Computed values

| Formula | Space group | Method | Upper bound over lower bound of the lowest phononic bandgap from DFT-PBEsol (taken as 1 without a gap) | ZPE (PBEsol) [meV/atom] | S_vib (298 K, PBEsol) [J/(mol K)] | measured |
|---|---|---|---|---|---|---|
| NaBF4 | I41/a | PBEsol, harmonic | 1.51 | 74.3 | 142.2 | NaBF4 (Cmcm): standard entropy = 145.3 J/(mol K) (298.15 K, evaluated compilation) |